Simulation summary

Formula	Symmetry	System	measured	Functional	Remark	Result
Ca2 In1 O6 Sb1	C2/m, monoclinic	-	Ca2 In1 O6 Sb1 (P21/c): band gap = 4.5 eV (powder, diffuse reflectance)	r²SCAN	-	calculated electronic band gap 2.93 eV
MgSnAsP	I212121	Mg vacancy, in the growth that favours it most	-	r2SCAN+rVV10 with HSE06 band edges	-	E_form at the VBM (q = +3) 2.00 eV; E_form at the VBM (q = +2) 1.39 eV; E_form at the VBM (q = +1) 1.80 eV; E_form at the VBM (q = 0) 2.45 eV; E_form at the VBM (q = -1) 3.51 eV; E_form at the VBM (q = -2) 4.10 eV
Br4 Cu1 Na1 Rb1	P-1, triclinic	-	-	r2SCAN+rVV10 shifted to the HSE06 gap	-	calculated energy difference ΔE (absorption onset minus band gap) 0.03 eV; direct absorption onset at α = 10 μm⁻¹ 1.94 eV; coefficient of direct absorption for 589 nm light 7.8 per μm; ideal solar cell efficiency η (thickness L = 0.5 μm, direct absorption) 25.4 %
F5 Sc1 Zn1	C2/c, monoclinic	p-type carriers	-	r2SCAN + spin-orbit coupling	-	thermopower S with 1e+18 carriers/cm³ at 600 K 758 uV/K; thermopower S with 1e+19 carriers/cm³ at 600 K 560 uV/K; thermopower S with 1e+20 carriers/cm³ at 600 K 362 uV/K; thermopower S with 1e+21 carriers/cm³ at 600 K 173 uV/K
HfTiRh2	P4/mmm	-	-	r²SCAN	-	interband contribution to ε2 at 0.5 eV 32; interband contribution to ε2 at 0.75 eV 25; interband contribution to ε2 at 1 eV 21; interband contribution to ε2 at 1.25 eV 22; interband contribution to ε2 at 1.5 eV 19; interband contribution to ε2 at 2 eV 16
As1 Cu1 Ir1 O6	C2/c, monoclinic	-	-	r2SCAN+U	-	Cu 3d PDOS per atom integrated over occupied states 9.2; centre of gravity of the occupied Cu 3d states with respect to the top of the valence band -4.17 eV; Ir 5d PDOS per atom integrated over occupied states 6.4; centre of gravity of the occupied Ir 5d states with respect to the top of the valence band -4.19 eV; As 4s PDOS per atom integrated over occupied states 0.7; centre of gravity of the occupied As 4s states with respect to the top of the valence band -10.15 eV
Ni1 S6 Ti3	R-3, rhombohedral	(11-23) surface plane	-	r²SCAN	-	WF 5.11 eV
CsSn4O8	I4/m	-	-	r²SCAN	-	volume-normalized absorption cross section of a small nanosphere in water (400–700 nm) 1.3 μm²/μm³; volume-normalized absorption cross section of a small nanosphere in water (700–1350 nm) 26 μm²/μm³
Au3In contact to AlGaN2(000-1)	-	-	-	r2SCAN with HSE06 band edges	this method failed its lab check	electron injection barrier 2.87 eV; hole injection barrier 1.32 eV
Ba2 N2 O11 Ti6	Cm, monoclinic	-	-	HSE	-	calculated direct band gap 3.23 eV; calculated Eg (with SOC) 3.20 eV
Au2 Ni3 Sn2	R-3m, rhombohedral	-	-	r²SCAN	-	R(450 nm) 44 %; R(550 nm) 47 %; R(633 nm) 52 %; R(650 nm) 53 %
perovskite samarium scandium oxide	-	-	-	r²SCAN	-	density ρ 6.37 g/cc; decomposition energy ΔEd (compound minus competing phases) -24 meV per atom
La2B3C2	Cmmm	(111) surface	-	r²SCAN	-	WF 2.44 eV
Ag1 Br4 Co1 Tl1	I-4, tetragonal	-	-	r2SCAN+U+rVV10	-	Curie-Weiss temperature θCW 0.82 K
BaPtAgSb2	P4/nmm	-	-	r2SCAN+rVV10	-	CIE 1976 lightness 66; redness (a*) -1; b* -7; metric chroma C*ab 7
C10H8ClNO	P-1, triclinic	-	-	r2SCAN+rVV10	-	energy above the convex hull 257 meV per atom; energy of cohesion 5.11 eV atom⁻¹; density ρ 1.62 g/cc
LiZnAlSb2	P-4m2	-	-	HSE	-	net magnetic moment μ 0.00 μB per atom
LiBaTl4	Cmcm	-	-	r²SCAN	-	CIE 1976 lightness 88; redness (a*) 1; b* 2; metric chroma C*ab 2
Zn3Mo2O9	P21/m	Mo on Zn's site, site 2e at 0.35 0.25 0.2	-	r2SCAN with HSE06 band edges	-	(2+/3+) charge transition level above the VBM 1.23 eV; (2+/3+) charge transition level below the CBM 3.26 eV; (+/2+) charge transition level above the VBM 2.35 eV; (+/2+) charge transition level below the CBM 2.14 eV
Bi1 Cl8 Fe2	C2/m, monoclinic	-	-	r2SCAN+U+rVV10 shifted to the HSE06 gap	-	electronic part of the relative permittivity (εel) 21.4; refractive index at a wavelength of 589 nm 1.94; long-wavelength Δn 5.459; optical anisotropy Δn (589 nm) 0.204; direct absorption onset at α = 1 μm⁻¹ 0.22 eV; calculated energy difference ΔE (absorption onset minus band gap) 0.02 eV
rhombohedral aluminium carbide	-	silicon replacing aluminum, 6c position, (x, y, z) = (0, 0, 0.13)	-	r2SCAN with HSE06 band edges	further charges may be stable	(0/+) charge transition level above the VBM 2.14 eV; (0/+) charge transition level below the CBM 0.02 eV
P42/mnm MoO2(101) on C2/c Ta2O5(100)	-	-	-	r2SCAN+rVV10	-	shortest interfacial contact distance 2.07 Å; interfacial dipole -1.87 eV
tristrontium dinitride (Sr3N2)	P-3m1, trigonal	-	-	GGA-PBEsol	-	mean atomic volume 24.3 Å³ per atom
Ag2PaBr8	C2/m	-	-	r2SCAN+rVV10	-	density of states at the Fermi level with spin-orbit coupling 0.17 per eV per atom